Crystal & Space group & System & Functional & Result & measured \\
\hline
Gd4Co3Ga16 & P4/mmm & - & DFT (r2SCAN) & distance to the convex hull 0.0 meV atom⁻¹; crystal binding energy relative to isolated atoms 3.79 eV/atom; N(EF) 0.18 per eV per atom; unenhanced Sommerfeld coefficient γ 9.4 mJ/(mol K²); density 8.02 g/cm3 & - \\
Mg3ZnS4 & P-43m & - & DFT (r2SCAN) & heat capacity at 50 K and constant volume 36.0 J/(mol K); heat capacity at 100 K and constant volume 88.8 J/(mol K); heat capacity at 200 K and constant volume 152.8 J/(mol K); heat capacity at 298 K and constant volume 176.0 J/(mol K); heat capacity at 600 K and constant volume 192.8 J/(mol K); heat capacity at 1000 K and constant volume 196.8 J/(mol K) & - \\
TaV2C2 & R-3m & - & r²SCAN, harmonic & ω_upper/ω_lower of the lowest phonon gap (r2SCAN, 1 if none) 1.79; zero-point energy EZP from r2SCAN phonons 72.5 meV atom⁻¹; vibrational contribution to the entropy at 298 K using the r²SCAN functional 87.0 J/(mol K) & - \\
CoPdSb2 & P-3m1 & (10-10) surface, 6.8 Å film & PBEsol+DMFT & linear specific heat coefficient γ 11.220 mJ/(mol K²) & - \\
La2Pd5 & Cccm & - & DFT (r2SCAN) & distance to the convex hull 77 meV atom⁻¹; crystal binding energy relative to isolated atoms 4.81 eV/atom; N(EF) 0.31 per eV per atom; unenhanced Sommerfeld coefficient γ 5.11 mJ/(mol K²); density 9.59 g/cm3 & - \\
Sr4GeN4 & P21/c & - & DFT (r2SCAN) & phonon entropy Sph(50 K) 22.5 J/(mol K); phonon entropy Sph(100 K) 72.9 J/(mol K); phonon entropy Sph(200 K) 166.5 J/(mol K); phonon entropy Sph(298 K) 237.6 J/(mol K); phonon entropy Sph(600 K) 380.7 J/(mol K); phonon entropy Sph(1000 K) 491.4 J/(mol K) & - \\
SrZrTeO6 & P312 & - & DFT (r2SCAN) & phonon entropy Sph(50 K) 15.3 J/(mol K); phonon entropy Sph(100 K) 50.4 J/(mol K); phonon entropy Sph(200 K) 120.6 J/(mol K); phonon entropy Sph(298 K) 180.9 J/(mol K); phonon entropy Sph(600 K) 315.0 J/(mol K); phonon entropy Sph(1000 K) 423.9 J/(mol K) & - \\
Hf4MoPd & P4/mmm & (101) surface, 9.4 Å film & PBEsol+DMFT & linear specific heat coefficient γ 19.242 mJ/(mol K²) & - \\
CuAgAuZn2 & Cmcm & - & DFT (r2SCAN) & distance to the convex hull 36 meV atom⁻¹; crystal binding energy relative to isolated atoms 2.74 eV/atom; N(EF) 0.24 per eV per atom; unenhanced Sommerfeld coefficient γ 2.85 mJ/(mol K²); density 11.23 g/cm3; ΔEf with SOC -0.118 eV/atom & - \\
Y5Ge3 & P63/mcm & - & DFT (r2SCAN) & heat capacity at 50 K and constant volume 72.0 J/(mol K); heat capacity at 100 K and constant volume 145.6 J/(mol K); heat capacity at 200 K and constant volume 183.2 J/(mol K); heat capacity at 298 K and constant volume 192.0 J/(mol K); heat capacity at 600 K and constant volume 197.6 J/(mol K); heat capacity at 1000 K and constant volume 199.2 J/(mol K) & - \\
tetragonal ZrF4 & - & - & DFT (r2SCAN) & heat capacity at 50 K and constant volume 12.5 J/(mol K); heat capacity at 100 K and constant volume 42.5 J/(mol K); heat capacity at 200 K and constant volume 84.0 J/(mol K); heat capacity at 298 K and constant volume 102.5 J/(mol K); heat capacity at 600 K and constant volume 118.5 J/(mol K); heat capacity at 1000 K and constant volume 122.5 J/(mol K) & ZrF4 (monoclinic, C2/c): heat capacity 103.7 J/(mol K) (298 K) \\
Y2Hf3N6 & C2/m & - & r²SCAN, harmonic, at constant volume & r2SCAN harmonic phonon heat capacity at 298 K 214 J/(mol K) & - \\
Pt2SeS & P-4m2 & - & DFT (r2SCAN) & heat capacity at 50 K and constant volume 27.2 J/(mol K); heat capacity at 100 K and constant volume 54.0 J/(mol K); heat capacity at 200 K and constant volume 80.8 J/(mol K); heat capacity at 298 K and constant volume 90.0 J/(mol K); heat capacity at 600 K and constant volume 97.2 J/(mol K); heat capacity at 1000 K and constant volume 98.8 J/(mol K) & - \\
ordered CeHf0.5Zr0.5N2 & P2/m & - & DFT (r2SCAN) & distance to the convex hull 0.0 meV atom⁻¹; crystal binding energy relative to isolated atoms 6.76 eV/atom; N(EF) 0.51 per eV per atom; unenhanced Sommerfeld coefficient γ 4.80 mJ/(mol K²); density 9.22 g/cm3; ΔEf with SOC -1.867 eV/atom & - \\
CaIrGa & Pnma & - & DFT (r2SCAN) & distance to the convex hull 0.0 meV atom⁻¹; crystal binding energy relative to isolated atoms 4.69 eV/atom; N(EF) 0.43 per eV per atom; unenhanced Sommerfeld coefficient γ 3.00 mJ/(mol K²); density 8.72 g/cm3; ΔEf with SOC -0.651 eV/atom & - \\
Y3NiAl5 & P-62m & - & DFT (r2SCAN) & distance to the convex hull 4 meV atom⁻¹; crystal binding energy relative to isolated atoms 4.49 eV/atom; N(EF) 0.28 per eV per atom; unenhanced Sommerfeld coefficient γ 6.03 mJ/(mol K²); density 4.24 g/cm3 & - \\
La3VO6 & Cmc21 & - & r²SCAN+U & phonon entropy Sph(50 K) 19 J/(mol K); phonon entropy Sph(100 K) 67 J/(mol K); phonon entropy Sph(200 K) 165 J/(mol K); phonon entropy Sph(298 K) 242 J/(mol K); phonon entropy Sph(600 K) 401 J/(mol K); phonon entropy Sph(1000 K) 524 J/(mol K) & - \\
Sr8NiMn2N8 & C2/m & - & DFT (r2SCAN) & distance to the convex hull 0.0 meV atom⁻¹; crystal binding energy relative to isolated atoms 4.20 eV/atom; N(EF) 0.24 per eV per atom; unenhanced Sommerfeld coefficient γ 10.8 mJ/(mol K²); density 4.57 g/cm3 & - \\
CoSi & Pnma & - & r²SCAN+DMFT at 600 K with a fixed double counting & percentage of magnetic-ion-derived states at the poorer edge of the DMFT gap Eg, reported as 0 if Eg is zero or set by a wide band 0.00 %; electronic heat capacity coefficient by DMFT 3.6 mJ/(mol K²) & CoSi (P213): Sommerfeld coefficient 1 mJ/(mol K²) (at a low temperature, from the heat capacity, on a single crystal) \\
HfZrO & P31m & - & r²SCAN, harmonic & ω_upper/ω_lower of the lowest phonon gap (r2SCAN, 1 if none) 1.45; zero-point energy EZP from r2SCAN phonons 44.7 meV atom⁻¹; vibrational contribution to the entropy at 298 K using the r²SCAN functional 79.5 J/(mol K) & - \\
Ca3Ga3Al & Imm2 & - & r²SCAN, harmonic & ω_upper/ω_lower of the lowest phonon gap (r2SCAN, 1 if none) 1.31; zero-point energy EZP from r2SCAN phonons 28.3 meV atom⁻¹; vibrational contribution to the entropy at 298 K using the r²SCAN functional 249.9 J/(mol K) & - \\
BaZnPF & P4/nmm & - & DFT (r2SCAN) & heat capacity at 50 K and constant volume 28.4 J/(mol K); heat capacity at 100 K and constant volume 60.8 J/(mol K); heat capacity at 200 K and constant volume 86.0 J/(mol K); heat capacity at 298 K and constant volume 93.2 J/(mol K); heat capacity at 600 K and constant volume 98.0 J/(mol K); heat capacity at 1000 K and constant volume 99.2 J/(mol K) & - \\
PbIn2S4 & Pnma & - & DFT (r2SCAN) & heat capacity at 50 K and constant volume 58.8 J/(mol K); heat capacity at 100 K and constant volume 110.6 J/(mol K); heat capacity at 200 K and constant volume 151.9 J/(mol K); heat capacity at 298 K and constant volume 163.8 J/(mol K); heat capacity at 600 K and constant volume 171.5 J/(mol K); heat capacity at 1000 K and constant volume 173.6 J/(mol K) & - \\
Co3CuN & Pm-3m & - & PBEsol+DMFT at 600 K with a fixed double counting & percentage of magnetic-ion-derived states at the poorer edge of the DMFT gap Eg, reported as 0 if Eg is zero or set by a wide band 0.00 %; electronic heat capacity coefficient by DMFT 105.10 mJ/(mol K²) & - \\